First-principles data

CuCr2PaO8 (space group I-4m2) was studied in HSE, where its calculated band gap equals 1.61 eV. Within r²SCAN+U, NaNi(SO4)F (space group C2/c) is found to have a n(F 2p) per atom summed over filled states of 5.8 and a centroid of the occupied F 2p PDOS (E_VBM = 0) of -3.14 eV. Cs8O3I2 (space group C2/m) was studied in r²SCAN+rVV10, where its Bader partial charge averaged over Cs sites equals 0.75 e, its Bader partial charge averaged over O sites equals -1.45 e and its Bader partial charge averaged over I sites equals -0.83 e. Within r²SCAN, WIr2Pt (space group Ama2) is found to have a formation energy per atom of -0.27 eV atom⁻¹. Within r²SCAN, Sr5Sn3 (space group I4/mcm) is found to have a formation energy per atom of -0.76 eV atom⁻¹. Within HSE, Ge 3d5/2 core-level photoemission in germanium diselenide (space group Fdd2) is found to have a BE relative to the VBM of 29.21 eV. Within r²SCAN with spin–orbit coupling, free holes in AlRhO3 (space group P63/mmc) (remark: The holes are so heavy that they may hop rather than move in bands, which the calculation assumes) is found to have a largest ratio of power factor to scattering time at 300 K of 18 ×10¹⁰ W/(m K² s), a largest ratio of power factor to scattering time at 600 K of 18 ×10¹⁰ W/(m K² s) and a largest ratio of power factor to scattering time at 900 K of 16 ×10¹⁰ W/(m K² s). ordered LaPt2Sn1.5Ge0.5 (space group P-4m2) was studied in r²SCAN, where its imaginary part of the dielectric constant due to interband transitions at 0.5 eV equals 64, its imaginary part of the dielectric constant due to interband transitions at 0.75 eV equals 45, its imaginary part of the dielectric constant due to interband transitions at 1 eV equals 28, its imaginary part of the dielectric constant due to interband transitions at 1.25 eV equals 21, its imaginary part of the dielectric constant due to interband transitions at 1.5 eV equals 17 and its imaginary part of the dielectric constant due to interband transitions at 2 eV equals 13. Within r²SCAN+rVV10, CdNpCl6 (space group C2/m) is found to have a net magnetic moment μ of 0.00 μB per atom. AgCuSc2S4 (space group I-42m) was studied in HISS, where its volume equals 22.6 Å³/atom. ScGaMoO6 (space group P42nm) was studied in r²SCAN (remark: signs depend on the cell's orientation), where its piezoelectric coefficient d15 equals 16.8 pC/N, its piezoelectric coefficient d31 equals 2.3 pC/N and its piezoelectric coefficient d33 equals -0.3 pC/N. Within r²SCAN+rVV10, BaCuCl3 (space group P21/c) is found to have a volume of 25.5 Å³/atom. Within r²SCAN, Ag3VS4 (space group C2/c) is found to have an electron effective mass of 1.10 m₀. Ba2AlNbS6 (space group R-3m) was studied in r²SCAN, where its Bader partial charge averaged over Ba sites equals 1.56 e, its Bader partial charge averaged over Al sites equals 2.39 e, its Bader partial charge averaged over Nb sites equals 2.07 e and its Bader partial charge averaged over S sites equals -1.26 e. Within LDA, ScAgHfS4 (space group Imma) (remark: doubtful: it includes the strain energy of another functional's geometry) is found to have a formation energy per atom of -1.50 eV atom⁻¹. CuCd2InS4 (space group I-42m) was studied in r²SCAN+rVV10, where its density equals 4.82 g/cc, its formation energy ΔE_cp relative to the most competing phases equals 10 meV atom⁻¹ and its cohesive energy per atom equals 3.42 eV atom⁻¹. HfIrPtZn (space group F-43m) was studied in r²SCAN, where its mean Bader atomic volume of hafnium equals 11.6 Å3, its mean Bader atomic volume of iridium equals 20.7 Å3, its mean Bader atomic volume of platinum equals 20.1 Å3 and its mean Bader atomic volume of zinc equals 11.1 Å3. Ti3PdAu (space group I4mm) was studied in r²SCAN (remark: metallic, and in good metals electrons carry most of the heat), where its B/G equals 2.60, its longitudinal acoustic velocity equals 4.87 km s⁻¹, its speed of sound (transverse waves) equals 2.45 km s⁻¹, its mean sound velocity v_m equals 2.75 km s⁻¹, its Debye temperature equals 321 K and its minimum lattice thermal conductivity equals 0.83 W m-1 K-1. Within HSE06 with spin–orbit coupling, AgAuF6 (space group R-3) is found to have a S (undoped, τ ∝ 1/DOS, 900 K) of -25 μV K⁻¹. wolframite-type zinc molybdate was studied in HSE, where its calculated band gap equals 3.55 eV. When it is measured, the band gap is 3.17 eV (powder, diffuse reflectance). Within vdW-DF3-opt2, Ba3Ir3Al2 (space group P-62m) is found to have a formation energy per atom of -0.23 eV atom⁻¹. Within r²SCAN+rVV10, amorphous Hf46Zr29Ba25 oxide (remark: a learned potential made the glass) is found to have a Cahill-Pohl minimum thermal conductivity at 300 K of 0.75 W m-1 K-1, a Cahill–Pohl κ_min(T → ∞) of 0.80 W m-1 K-1, a longitudinal sound velocity of 4.30 km s⁻¹ and a transverse sound velocity v_t of 2.24 km s⁻¹. Hf4ZrN6 (space group Cmcm) was studied in r²SCAN, where its rigidity modulus equals 127 GPa, its Young modulus equals 325 GPa, its Poisson coefficient equals 0.28, its density equals 11.3 g/cc, its B equals 238 GPa and its universal anisotropy equals 0.65. hexagonal La2O2S (space group P-3m1) (on the r2SCAN structure) was studied in G0W0@r²SCAN, where its calculated band gap equals 4.68 eV.